formula, space group, case, method, remark, result, lab value
LaMnON, Pmmn, -, r2SCAN meta-GGA, -, crystal density 5.93 g cm⁻³; energy above the convex hull of competing phases 76 meV/atom; E_coh 5.66 eV/atom, -
Ca3NiMnO6, R-3c, -, r2SCAN meta-GGA, the magnetic order is undecided, largest local moment 2.46 μ_B; μ_0M 0.09 T; magnetic energy difference ΔE = E_other − E_FM (lowest-energy other order) -18 meV per magnetic atom, "ordered moment = 2.2 μB (for Mn, neutron powder diffraction)"
tetragonal ordered Ta0.5Nb0.5C, P-4m2, -, GGA-PBE, -, electronic DOS in a window of about ±0.2 eV centered on the Fermi energy 0.426 states/eV per atom; ⟨v_F⟩ 5.956 10⁵ m/s, -
rhombohedral zinc silicon nitride, R3m, -3% biaxial strain in the (0001) plane, revPBE+D3(BJ), -, computed minimum vertical band gap 1.039 eV, -